hybrid DFT (HSE06) run on Al₄Mn₃O₁₂Y (Im3̄, no. 204) (remark: not the ground state) finished: lattice constant a = 7.155 Å, density = 5.019 g/cm³, mean distance to the nearest neighbour = 1.929 Å, mean distance from Al to its 6 nearest neighbours = 1.896 Å
DFT (r2SCAN) run on stannite-type Cu₂S₄SnZn, Hf-on-Cu substitution, 1-in-10 replacement finished: lattice constant a = 5.465 Å, lattice constant c = 11.02 Å, mean distance from the doped site to its 4 nearest neighbours = 2.406 Å, change in volume per atom = 3.855 %
DFT (r2SCAN) run on MgO₂Zn (R3m, no. 160), at 2.5 GPa finished: lattice constant a = 3.211 Å, lattice constant c = 15.63 Å, density = 4.346 g/cm³, mean distance to the nearest neighbour = 1.956 Å, shortest distance from O to its first shell of neighbours = 1.951 Å, longest distance from O to its first shell of neighbours = 1.974 Å
LAK run on CaCu5-type LaNi₅ finished: lattice constant a = 5.081 Å, lattice constant c = 4.017 Å; vs lab value: a = 5.014 Å